Task: estimate the HSE06 result for BaSiF₆ in Fm3̄m, #225.
Answer: theoretical Eg 9.03 eV

Q: What does HSE06 give for CuAlGeSiP4 in I-4?
A: The theoretical Eg is 1.09 eV.

Q: What does r2SCANh give for Fr₅BrClI₃ in P1, #1 (Cm order with 37% unlike pairs)?
A: The theoretical Eg is 4.57 eV.

Task: estimate the HSE06 result for CaAg2Te2 in P-3m1.
Answer: theoretical Eg 1.82 eV

Task: estimate the HSE06 result for KNa₂NpI₆ in R3, #146.
Answer: theoretical Eg 3.60 eV

Task: estimate the HSE06 result for Cs₂CaYbSb₂ in P4̄m2, #115.
Answer: theoretical Eg 1.98 eV

Q: What does HSE06 give for Ag5Se in P-62m?
A: The theoretical Eg is 0.00 eV.

Q: What does HSE06 give for PbAl₁₂O₁₉ in P6₃/mmc, #194?
A: The theoretical Eg is 5.78 eV.

Q: What does r2SCAN+rVV10 give for Y₂Te₅O₁₃ in P1̄, #2?
A: The theoretical Eg is 3.39 eV.

Q: What does HSE06 give for K₂TcBr₂F₄ in C2/m, #12?
A: The theoretical Eg is 3.71 eV.

Task: estimate the HSE06 result for CaCu₃Ge₄O₁₂ in Im3̄, #204.
Answer: theoretical Eg 3.84 eV

Task: estimate the HSE06 result for Cd₄TeSe₂S in Pm, #6.
Answer: theoretical Eg 1.30 eV

Q: What does r2SCAN give for V2Ni3Rh4 in C2/m?
A: The theoretical Eg is 0.00 eV.

Task: estimate the HSE06 result for C₂₈H₄₀O₂ in P1̄, #2.
Answer: theoretical Eg 1.98 eV

Task: estimate the PBEsol result for Co3PdGeSi3 in R3.
Answer: theoretical Eg 0.00 eV

Q: What does HSE06 give for Bi2OSe2 in Cmc21 (on the lattice of Bi2OS2)?
A: The theoretical Eg is 1.55 eV.

Task: estimate the TPSS result for TiNi₃ in Pmmn, #59.
Answer: theoretical Eg 0.00 eV

Q: What does GW (G0W0@HSE06) give for CsKBe₂Br₆ in Cm, #8?
A: The theoretical Eg is 7.23 eV.

Measurements on UPt3 (P63/mmc) find a band gap of 0 eV (a metal, no gap).
Q: What does r2SCAN give for hexagonal UPt₃?
A: The theoretical Eg is 0.00 eV.

Task: estimate the HSE06 result for K₂CuMnS₄ in Fddd, #70.
Answer: theoretical Eg 0.89 eV

Task: estimate the r2SCAN+rVV10 result for Hf2MoO7 in P-1.
Answer: theoretical Eg 2.38 eV

Task: estimate the HSE06 result for Ti₂CuPd₅ in I4/mmm, #139 (-3.6% biaxial strain in the (001) plane).
Answer: theoretical Eg 0.00 eV

Task: estimate the HSE06 result for Ca₂AuSb in Fm3̄m, #225.
Answer: theoretical Eg 0.32 eV

Task: estimate the HSE06 result for K₂SnSe₂S in C2/m, #12.
Answer: theoretical Eg 2.85 eV

Q: What does HSE06 give for Rb₄Ca₃Cl₁₀ in I4/mmm, #139?
A: The theoretical Eg is 6.34 eV.

In the lab, bulk NiS2 (vaesite, Pa-3) shows a band gap of 0.3 eV (300 K, approximate value).
Task: estimate the HISS result for a sheet of NiS2 in P21/c (2 layers).
Answer: theoretical Eg 2.65 eV

When BaZrS3 (Pnma) is measured, the band gap is 1.88 eV (powder, diffuse reflectance).
Q: What does G0W0 with spin-orbit coupling give for perovskite BaZrS₃?
A: The theoretical Eg is 1.90 eV.

Task: estimate the r2SCAN result for Rh2Ir in P63/mmc.
Answer: theoretical Eg 0.00 eV

Q: What does HSE06 give for Zn(SH)2 in Fdd2?
A: The theoretical Eg is 4.32 eV.

Q: What does r2SCAN give for La₄Ga₂N in I4/mmm, #139?
A: The theoretical Eg is 0.00 eV.

Q: What does GW (G0W0@HSE06) give for GaAlS₂Se in Cm, #8 (+2.4% uniaxial strain along [010], other dimensions held)?
A: The theoretical Eg is 3.56 eV.

Q: What does r2SCAN give for a (001) thin film of Ta₅Mo₂ (about 14 Å thick ({310} on the underlying cubic axes))?
A: The theoretical Eg is 0.00 eV.